Calculated properties

According to HSE06, K2Pd(NO3)4 (P21/c) has a calculated band gap of 4.06 eV.

According to PBEsol+SOC, BaCaMg (I4mm) has a calculated band gap of 0.00 eV.

At the evGW0@r²SCAN level, Cu2GaBSe4 (I-4) shows a calculated band gap of 1.92 eV.

According to HSE06, SrLi2Se2 (P-3m1, trigonal) has a calculated band gap of 3.83 eV.

At the r2SCAN level, Zr4SnC2P (P-6m2) shows a calculated band gap of 0.00 eV.

According to HISS, Sn4Cu2Ag (R-3m, rhombohedral) has a calculated band gap of 0.00 eV.

According to HSE06, C20H23N3O6S2 (P1, triclinic) has a calculated band gap of 1.50 eV.

According to LDA, BaRhCoP2 (I-4m2) has a calculated band gap of 0.00 eV.

At the HSE06 level, zincblende BP (F-43m, cubic) (-0.8% [001] uniaxial strain) shows a calculated band gap of 1.79 eV. Experimentally, unstrained BP (F-43m) has a band gap of 2.0 eV (300 K).

According to HSE06, AgGaSe2 (P3m1) has a calculated band gap of 0.78 eV. Measurements on AgGaSe2 (chalcopyrite, I-42d) find a band gap of 1.8 eV (298 K).

According to HSE06, Ba3SiO (R-3) has a calculated band gap of 0.00 eV. In the lab, Ba3SiO (orthorhombic inverse perovskite, Pnma) shows a band gap of 0.62 eV (ceramic, 300 K, diffuse reflectance).

According to r2SCAN, AlMn3B (Pm-3m, cubic) has a calculated band gap of 0.00 eV.

At the r²SCAN+D3(BJ) level, SnVS3Se (P3m1, trigonal) (keeping the VPtS3Se lattice) shows a calculated band gap of 0.00 eV.

According to HISS, Zn2SnBe2S5 (Imm2, orthorhombic) has a calculated band gap of 0.87 eV.

At the HSE06 level, LiNaBrCl (P6_3mc, hexagonal) shows a calculated band gap of 6.25 eV.

At the HSE06 level, C5H5Ag2Cl2NS (P2_1/c, monoclinic) shows a calculated band gap of 2.76 eV.

At the HSE06 level, ZnCu2Ti3 (P4/mmm, tetragonal) shows a calculated band gap of 0.00 eV.

At the PBEsol level, PtPdBr6 (R-3, rhombohedral) (keeping the NiPtBr6 lattice) (remark: doubtful: a missing or small moment may come from starting with too little spin, or none) shows a calculated band gap of 0.00 eV.

At the HSE06 level, InPd4Lu (F-43m, cubic) shows a calculated band gap of 0.00 eV.

At the HSE06 level, Sn2Ga2Zn2Sb5P (C2, monoclinic) (remark: doubtful) shows a calculated band gap of 0.33 eV.

According to HSE06, YBS3 (C2/m, monoclinic) has a calculated band gap of 2.43 eV.

According to r2SCAN, Pd9Mg2Ca (P4/mmm, tetragonal) has a calculated band gap of 0.00 eV.

According to GW (G0W0 from r²SCAN), BaSbO2Cl (Cmcm, orthorhombic) has a calculated band gap of 4.85 eV.

At the HSE06 level, Na3VF6 (Ia-3) shows a calculated band gap of 3.65 eV.

According to HSE06, RbCuZnS2 (Cmme) has a calculated band gap of 3.36 eV.

At the HSE06 level, RuAsP (Pmn2_1, orthorhombic) shows a calculated band gap of 1.00 eV. In experiments on RuAsP (phase not stated), the optical gap is 0.8 eV (298 K, approximate, sintered powder, diffuse reflectance).

According to PBEsol, FeCoPt2 (Cm) has a calculated band gap of 0.00 eV.

According to r2SCAN, CoFeTi4 (P4/mmm, tetragonal) has a calculated band gap of 0.00 eV.

According to r2SCAN, Tm3FeSi3 (C2/m) (remark: 4f levels left out) has a calculated band gap of 0.00 eV.

According to HSE06, AuP2O6 (C2/c) has a calculated band gap of 2.63 eV.

According to HSE06, Y6N5F (C2/m, monoclinic) has a calculated band gap of 0.00 eV.

According to vdW-DF3-opt1, AlKSbH (R3m, rhombohedral) (-1% isotropic strain within the (0001) plane) has a calculated band gap of 1.65 eV.